DFT results

copper (Cu) by PET-MAD, Reuss's bound at 300 K, on a structure that the potential relaxed and DFT didn't → bulk modulus 123 GPa [experimental value: bulk modulus = 133 GPa (298 K)]
monoclinic CuMnO$_{2}$ by PBE, Reuss's bound, as under hydrostatic pressure → bulk modulus 84 GPa [experimental value: bulk modulus = 116 GPa (monoclinic distorted delafossite, powder, synchrotron XRD in diamond anvil cell)]